Rb2Zn3Mo6O16 (P-3m1) by r2SCAN -> cell volume per atom 13.1 Å³/atom
Ba$_2$AuIn (P2$_1$/m) by r2SCAN -> reflectivity for light of wavelength 450 nm 36 %, reflectivity for light of wavelength 550 nm 48 %, reflectivity for light of wavelength 633 nm 51 %, reflectivity for light of wavelength 650 nm 52 %
SrZn$_2$CdGa (I4mm) by PBEsol -> cell volume per atom 21.2 Å³/atom
Cs$_2$Mg$_2$AsSb (P4mm) by r2SCAN -> lowest optical-branch frequency at the BZ center (negative for an imaginary mode) 53.59 1/cm
Ti$_7$Ru$_3$Pt$_6$N$_3$ (Pm$\bar{3}$m) by r2SCAN -> magnetic moment 0.00 μ_B/atom
6R-TaS$_2$ by r2SCAN+rVV10 -> compression modulus 52 GPa
Ta$_2$CrB$_2$ (P4/mbm), (211) slab, spin polarisation off by PBEsol -> γ$_{surf}$ 3.85 J m⁻²
Sr$_2$TaVO$_6$ (P2$_1$/c) by HSE06 -> calculated fundamental gap including spin–orbit effects 2.32 eV
NiB(010)/AlGaAs$_2$(100) [zincblende (110)] by r2SCAN+rVV10 -> closest atomic contact across the interface 2.35 Å, interface dipole (ID) 0.21 eV
Rh$_2$HfIn (I4/mmm) by r2SCAN -> compression modulus 191 GPa
AgInSiSe$_4$ (I$\bar{4}$), T/K = 600 by r2SCAN+rVV10 -> cubic force at classical thermal amplitudes (% of harmonic) 27, Γ$_{4ph}$ as a percentage of Γ$_{total}$ for heat-carrying phonons 26, coherence contribution to lattice thermal conductivity in percent 12
La$_2$CoFeO$_6$ (R$\bar{3}$) by r2SCAN+U -> energy above the hull (EAH) 0.0 meV atom⁻¹, theoretical density 7.01 g/cm^3
Ti$_2$TaAuC (P4/mmm) by r2SCAN -> electronic density of states at the Fermi level N(E$_F$) 0.79 per eV per atom
C2H4AgN5O5 (Cc) by r2SCAN -> refractive index for light polarized along the b axis 1.628, refractive index for light polarized at θ = 9° from z and φ = 0° from x 1.665, refractive index for light polarized at θ = 81° from z and φ = 180° from x 1.791
InGa$_5$P$_2$Sb$_4$ (P3m1), under biaxial strain of -1.5% in the (0001) plane by r2SCAN -> a-axis length 4.149 Å, c-axis lattice parameter 21.11 Å, theoretical density 5.341 g/cm^3, avg. NN distance r$_{NN}$ 2.525 Å, shortest P–X distance (X in the first shell) 2.366 Å, largest P–ligand distance in the first coordination shell 2.495 Å
Y$_2$MnSnO$_6$ (R3) by r2SCAN+U -> number of 4d electrons per yttrium atom in filled states 1.2, DOS-weighted average of E − E$_{VBM}$ over occupied Y 4d states -3.77 eV, number of 3d electrons per manganese atom in filled states 5.2, DOS-weighted average of E − E$_{VBM}$ over occupied Mn 3d states -2.31 eV, number of 5s electrons per tin atom in filled states 0.6, DOS-weighted average of E − E$_{VBM}$ over occupied Sn 5s states -7.36 eV
La$_2$IrPtIn$_4$ (Amm2) by r2SCAN -> cell volume per atom 23.6 Å³/atom
rock-salt SrS (Fm-3m), S vacancy by r2SCAN+rVV10 with HSE06 band edges (remark: further charges may be stable) -> charge-state transition level (2+/+) referenced to the VBM 1.50 eV, charge-state transition level (2+/+) under the CBM 1.95 eV, charge-state transition level (+/0) referenced to the VBM 2.88 eV, charge-state transition level (+/0) under the CBM 0.56 eV
YNi3P2 (C2/m) by r2SCAN -> free-carrier plasma frequency 3.20 eV, v$_F$,rms 2.77 ×10⁵ m/s, bulk resistivity × electron mean free path 15.0 ×10⁻¹⁶ Ω m², lowest plasma frequency ω$_p$ 2.74 eV, largest principal plasma frequency 3.58 eV, ρλ product along the best axis 13.1 ×10⁻¹⁶ Ω m²
Ca2TiNbO6 (P21/m) by r2SCAN+U -> elastic tensor component C$_{11}$ 260 GPa, elastic tensor component C$_{12}$ 95.9 GPa, elastic tensor component C$_{13}$ 123 GPa, elastic tensor component C$_{22}$ 334 GPa, elastic tensor component C$_{23}$ 99.9 GPa, elastic tensor component C$_{33}$ 271 GPa
Al2Se2S (Imm2), holes by HSE06 + SOC -> Seebeck coefficient α for a doping density of 1e+18/cm³ at 900 K 717 μV K⁻¹, Seebeck coefficient α for a doping density of 1e+19/cm³ at 900 K 519 μV K⁻¹, Seebeck coefficient α for a doping density of 1e+20/cm³ at 900 K 322 μV K⁻¹, Seebeck coefficient α for a doping density of 1e+21/cm³ at 900 K 133 μV K⁻¹
Mg$_4$HgS$_5$ (R3m) by an optimally tuned hybrid (PBE-based) -> tuned SR EXX fraction 25.3 %, spread of the Wannier function used for tuning 4.43 Å²
CoPd3 (I4/mmm), (100) surface, 7.6 Å film by WC -> density of states within about 0.2 eV of the Fermi energy 1.437 states/eV per atom, spin polarization around the Fermi energy -69.02 %, maximum spin magnetic moment on a single atom 2.171 μ_B
C$_{12}$H$_{22}$CoN$_4$O$_6$ (P$\bar{1}$) by r2SCAN+rVV10 -> shear modulus of elasticity 8.7 GPa, modulus of elasticity 22.5 GPa, negative ratio of transverse to axial strain 0.29, theoretical density 1.67 g/cm^3, bulk modulus (K) 17.4 GPa, universal anisotropy factor A$_U$ 2.6
KNiRhBr6 (P312) by HSE06 -> calculated VBM–CBM gap 2.98 eV
olivine-type NaHoGeO$_4$ by r2SCAN -> cell volume per atom 13.7 Å³/atom; vs observed: volume 13.85 Å³/atom (diffraction)
K$_2$CdPb (Cmcm), T/K = 300 by r2SCAN -> κ$_{lat}$ 0.61 W/(m·K), isotopically pure lattice thermal conductivity 0.61 W/(m·K), lattice thermal conductivity κ$_L$ for 100 nm grains 0.48 W/(m·K), thermal diffusivity due to phonons 0.58 mm²/s, heat capacity at constant volume (C$_v$) 1.05 MJ/(m³ K), heat-capacity-weighted anharmonic phonon linewidth as a percentage of frequency 4.1
Ba$_2$GeBr$_6$ (P2$_1$/c) by r2SCAN+rVV10 -> number of 5p electrons per barium atom in filled states 6.0, DOS-weighted average of E − E$_{VBM}$ over occupied Ba 5p states -12.26 eV, number of 4s electrons per germanium atom in filled states 2.0, DOS-weighted average of E − E$_{VBM}$ over occupied Ge 4s states -6.07 eV, number of 4p electrons per germanium atom in filled states 1.7, number of 4p electrons per bromine atom in filled states 5.6
PbZn2CdSe2Te2 (Cm) by B1WC -> calculated VBM–CBM gap 1.65 eV
Bi$_3$Te$_2$S (P$\bar{3}$m1) by r2SCAN+rVV10 -> EFG V$_{zz}$ (S) -0.46 ×10²¹ V/m², asymmetry parameter η of the S EFG tensor 0.00, S quadrupolar coupling constant C$_Q$ (absolute value) 0.773 MHz, highest zero-field quadrupole resonance frequency of the S nuclei 0.386 MHz
Ir$_2$Zn$_5$Ga (Immm) by r2SCAN -> density of states at the Fermi level with spin-orbit coupling 0.28 per eV per atom
NdNiGa$_4$ (Cmcm) by r2SCAN -> product of resistivity and electron mean free path along the least favourable axis 27.5 ×10⁻¹⁶ Ω m²